First-principles data

formula & symmetry & case & method & remark & result & experiment \\
\hline
Ta₄Ru₅In & P4/mmm & - & r2SCAN & - & magnetization M 0.16 μB per atom & - \\
sphalerite-type cadmium(II) telluride & - & vacancy–Cl complex (VCd–ClTe) & HSE06 & - & Eb for (Cl_Te–V_Cd)• formed from Cl_Te• + V_Cd× (isolated defects minus complex) 0.62 eV; Eb for (Cl_Te–V_Cd)′ formed from Cl_Te• + V_Cd′′ (isolated defects minus complex) 1.07 eV & - \\
SrCuScSe₃ & Cmcm & - & r²SCAN+rVV10 & - & G 31 GPa; modulus of elasticity 80 GPa & - \\
Y₂HfN₃ & P-3m1 & - & r2SCAN & - & Tc using a Morel–Anderson pseudopotential μ* of 0.10 1.1 K; Tc using a Morel–Anderson pseudopotential μ* of 0.16 0.11 K & - \\
Ag₂MgSnTe₄ & I-4 & - & HSE06 + spin-orbit coupling & - & intrinsic S at T = 600 K (DOS scattering model) -683 μV K⁻¹; intrinsic S at T = 900 K (DOS scattering model) -419 μV K⁻¹ & - \\
BaNpO4(OH)·H2O & P-1 & - & r2SCAN & - & electron DOS effective mass 41 m_0; electron effective density of states (Nc) at 300 K 6.5e+21 cm^-3; energy separation to the next conduction band 0.09 eV; mh 4.8 m_0; valence-band density-of-states effective mass 4.5 m_0; hole effective density of states (Nv) at 300 K 2.4e+20 cm^-3 & - \\
BiRuF₆ & R-3 & - & r2SCAN & - & volume 15.1 Å³ per atom & - \\
rhombohedral bismuth(III) telluride & R-3m & - & r²SCAN+rVV10 and r²SCAN & - & Froehlich coupling parameter of the electron polaron 0.300; electron polaron binding energy Ep 4.3 meV; electron-polaron mass m_pol 0.13 m_0; Fröhlich electron-phonon coupling parameter for holes 0.350; binding energy E_pol of a hole polaron 5.1 meV; polaronic hole mass 0.19 m_0 & - \\
Cu₂BeSiS₄ & I-42m & absolute temperature 600 K & r2SCAN & - & lattice thermal conductivity 4.4 W m⁻¹ K⁻¹; κL (isotopically pure) 4.4 W m⁻¹ K⁻¹; lattice thermal conductivity κL for 100 nm grains 2.8 W m⁻¹ K⁻¹; lattice contribution to the thermal diffusivity 1.9 mm²/s; isochoric heat capacity Cv 2.38 MJ/(m³ K); specific-heat-weighted anharmonic phonon linewidth in percent of frequency 4.7 & - \\
RhIr₄ & R-3m & - & r2SCAN & - & ⟨q_Bader⟩(Rh) 0.08 e; ⟨q_Bader⟩(Ir) -0.02 e & - \\
Ti2Fe3Al & P4/mmm & - & WC & - & density of states within about 0.2 eV of the Fermi energy 0.952 states/eV per atom & - \\
antifluorite dimagnesium germanide & Fm-3m & - & PBE+D3 & - & elastic stiffness coefficient c33 117 GPa; elastic stiffness coefficient c44 47.0 GPa; elastic stiffness coefficient c66 47.0 GPa & C44 47 GPa (single crystal, 298 K, adiabatic) \\
MgTiZn & P4/nmm & - & r2SCAN & - & G 41.8 GPa; modulus of elasticity 103 GPa; Poisson's ratio (μ) 0.23; density 4.30 g cm⁻³; bulk modulus (K) 63.4 GPa; A^U 1.7 & - \\
MnIrTe & F-43m & - & r2SCAN & - & formation energy with respect to competing phases 185 meV/atom & - \\
C₁₂H₂₄HgI₂O₆ & C2/m & - & r²SCAN+rVV10 & - & O 2p electron count per atom (filled states) 4.4; centre of gravity of the occupied O 2p states with respect to the top of the valence band -3.63 eV; I 5p electron count per atom (filled states) 5.5; centre of gravity of the occupied I 5p states with respect to the top of the valence band -0.55 eV & - \\
SrTiO₃ (strontium titanium oxide) & Imma & mobile holes (h⁺) & HSE06 + spin-orbit coupling & - & maximum S²σ/τ at 300 K 36 ×10¹⁰ W/(m K² s); maximum S²σ/τ at 600 K 70 ×10¹⁰ W/(m K² s); maximum S²σ/τ at 900 K 92 ×10¹⁰ W/(m K² s) & - \\
CrCoIr6 & P-6m2 & - & r2SCAN & - & interband ε2 at 3 eV 28; interband ε2 at 5 eV 9.3 & - \\
VMo₃Ga₂C₂ (11-20) & P3m1 & 7.5 Å thin film & HSE06 & - & theoretical electronic band gap 0.00 eV & - \\
Sr2GeS4 & P21/m & holes & r²SCAN + spin-orbit coupling & - & thermoelectric power (TEP) at 300 K with doping of 1e+18 per cubic centimetre 556 μV K⁻¹; thermoelectric power (TEP) at 300 K with doping of 1e+19 per cubic centimetre 360 μV K⁻¹; thermoelectric power (TEP) at 300 K with doping of 1e+20 per cubic centimetre 179 μV K⁻¹; thermoelectric power (TEP) at 300 K with doping of 1e+21 per cubic centimetre 38 μV K⁻¹ & - \\
Ge₃SeS₂ & P2₁/m & S self-interstitial (Sᵢ), under the most favorable growth conditions for the defect & r²SCAN+rVV10 with HSE06 band edges & further charges may be stable & midgap formation energy 1.30 eV & - \\
TmVO4 & I41/amd & - & r2SCAN & - & nearest-neighbour V–O distance 1.70 Å; nearest-neighbour Tm–O distance 2.25 Å & - \\
melt-quenched amorphous Na-doped SiO₂ (11 cation % Na) & - & - & r²SCAN with HSE06's shift & a learned potential made the glass & theoretical optical band gap Eg from the Tauc plot 7.165 eV; n (λ = 633 nm) 1.480 & - \\
VO₂ (vanadium(IV) oxide) & C2/m & absolute temperature 300 K & r²SCAN+U & - & cubic-to-harmonic force ratio in percent at classical thermal displacements 15; four-phonon scattering as a percentage of all scattering of heat-carrying phonons 4; 100 × κC/(κP + κC) 2 & - \\
cotunnite-type CaH2 & Pnma & - & r²SCAN with HSE06 band edges & - & p-type pinning level above the valence band edge 2.02 eV; n-type Fermi-level limit below the conduction band edge -0.17 eV & - \\
BaAg₂MnV₂O₈ & P-3 & - & r²SCAN+U shifted to the HSE06 gap & - & n(0) 2.15; high-frequency relative permittivity 4.62; 589 nm refractive index 2.24; long-wavelength Δn 0.025; 589 nm birefringence 0.012; Abbe number Vd 17 & - \\
Pt₂RuAl₄ & R3m & - & MACE-MPA-0 (machine-learned potential) & without LO-TO splitting & highest phonon wavenumber at q = 0 (without LO–TO splitting) 328 cm-1 & - \\
YCuSc4S8 & R3m & - & r2SCAN & - & energy above the ground-state hull 65 meV/atom; energy of cohesion 5.39 eV per atom; density 3.20 g cm⁻³ & - \\
Sc₂NbPd₉ & P4/mmm & - & r2SCAN & - & B0 176 GPa & - \\
Mn₂Co₄AlSn & C2/m & - & PBEsol+DMFT & - & largest long-lived d-shell local moment in the paramagnetic state 3.371 μ_B; maximum equal-time d-shell moment 3.561 μ_B & - \\
AgInSe₂ (silver indium diselenide) & R3m & mobile holes (h⁺) & r²SCAN + spin-orbit coupling & The undoped crystal's own electrons and holes change the coefficient by 10 μV/K or more up to 10²⁰ per cm³ at 300 K, up to 10²¹ at 600 K and up to 10²¹ at 900 K, and the second set's often at heavier doping and lower temperature too. Those values, of which some even have their sign reversed, hang on the overlap, and on giving electrons and holes the same relaxation time. r2SCAN can close a real gap. HSE06 gives these bands no gap & maximum S²σ/τ at 300 K 5.4 ×10¹⁰ W/(m K² s); maximum S²σ/τ at 600 K 12 ×10¹⁰ W/(m K² s); maximum S²σ/τ at 900 K 15 ×10¹⁰ W/(m K² s) & - \\
wolframite InTaO4 & P2/c & -1% biaxial strain in the (001) plane & HSE06 & - & volume 12.0 Å³ per atom & unstrained InTaO4 (P2/c): volume 11.98 Å³/atom (diffraction) \\
Rb2CuTaSe4 & Fddd & Rb vacancy, in the growth that favours it most & r²SCAN+rVV10 with HSE06 band edges & further charges may be stable & defect formation energy ΔHD,q (q = 0, EF = EV) 0.98 eV; defect formation energy ΔHD,q (q = -1, EF = EV) 1.62 eV & - \\